Simulation summary

Calculations on orthorhombic YTaBi2O8 (Imm2, no. 44) with DFT (PBEsol) (remark: doubtful: the cells may differ in a second way, such as a distortion that only some of them made, so their differences needn't come from the stated change) yield a total-energy difference E − E(ordered Cmmm) of -11.20 meV atom⁻¹. With r2SCAN meta-GGA, we obtain for cubic TbPd2Sn (Fm-3m, no. 225) a 5d-projected local density of states at the Fermi level per eV per terbium atom of 0.56, a 4d-projected local density of states at the Fermi level per eV per palladium atom of 0.30, a 5s-projected local density of states at the Fermi level per eV per tin atom of 0.031 and a 5p-projected local density of states at the Fermi level per eV per tin atom of 0.59. With HSE06 hybrid DFT, we obtain for trigonal RbAg3Te2 (P-3m1, no. 164) a calculated band gap of 2.60 eV. With r2SCAN meta-GGA, we obtain for tetragonal Sr2Au4GaSn3 (P-4m2, no. 115) an unscreened plasma frequency of 5.21 eV, a Fermi-surface rms average of vF of 7.91 ×10⁵ m/s, a resistivity–mean free path product (ρλ) of 15.0 ×10⁻¹⁶ Ω m², a lowest plasma frequency ωp of 4.48 eV, an ωp,max of 5.54 eV and a ρλ product along the best axis of 13.1 ×10⁻¹⁶ Ω m². With G₀W₀@r²SCAN, plus r²SCAN's shift by spin-orbit coupling, we obtain for orthorhombic Ba5(BO3)3F (Pnma, no. 62) (geometry: r2SCAN) a calculated band gap of 6.62 eV. Experiment gives Ba5(BO3)3F (Pnma) an optical gap of 5.3 eV (orthorhombic, Sr5(BO3)3F type, single crystal, 300 K, optical absorption). Calculations on the (0001) surface of Sr3(BO3)2 (R-3c) (ending in BO3 over 3 Sr, from the bulk band edges) with HSE06 hybrid DFT yield a surface EA of -0.42 eV. Calculations on the SrSnO3(010)/CaS(100) interface with r²SCAN+rVV10 yield an ideal work of separation (W_sep) of 2.04 J m-2, a minimum atom–atom distance between film and substrate of 2.40 Å and an interface dipole potential of -0.132 eV. Calculations on tetragonal Ba5PbI4 (I4/m, no. 87) with r²SCAN+rVV10 yield an E_f of -1.51 eV per atom. With r2SCAN meta-GGA, we obtain for the (100) face of orthorhombic Ir2Si (Pnma, no. 62) (outermost layer Ir, subsurface Ir) a surface energy γ of 2.55 J m-2. Calculations on the Se_P defect in tetragonal cadmium diphosphide (I4122, no. 98) with HSE06 hybrid DFT yield a charge-state transition level (+/0) referenced to the VBM of 1.35 eV and a charge-state transition level (+/0) under the CBM of 0.02 eV. Calculations on tetragonal Hf2Pt9In (P4/mmm, no. 123) with r2SCAN meta-GGA yield a K0 of 236 GPa. Calculations on Sc2RhAu (P4/mmm) with r2SCAN meta-GGA yield an interband ε2 at 3 eV of 6.3 and an interband ε2 at 5 eV of 10. Calculations on hexagonal V4LiCuC2 (P-6m2, no. 187) (in the unit cell of V4AuCuC2) with SOGGA11 yield a DOS near EF (about ±0.2 eV) of 0.905 states/eV per atom. Calculations on Fe3NiN4 (P-43m) with DFT (PBEsol) (remark: doubtful: two programs disagree under PBEsol) yield an index of refraction n for 589 nm light of 2.376 and a 193 nm extinction coefficient of 1.286. With r2SCAN meta-GGA, we obtain for CoGe4 (P3121) an unscreened plasma frequency of 1.87 eV, a Fermi-surface rms average of vF of 3.03 ×10⁵ m/s, a resistivity–mean free path product (ρλ) of 45.7 ×10⁻¹⁶ Ω m², a lowest plasma frequency ωp of 1.26 eV, an ωp,max of 2.71 eV and a ρλ product along the best axis of 23.3 ×10⁻¹⁶ Ω m². Calculations on the (100) face of tetragonal AlGe2As (I-42d, no. 122) with r2SCAN meta-GGA yield a surface energy γ of 0.74 J m-2.